Table 3. Ionization energy of some elements
Element	IE (kJ/mol)
yttrium	600
radon	1037
plutonium	581
barium	503
silicon	787
calcium	590
europium	547
manganese	717
cerium	534
lithium	520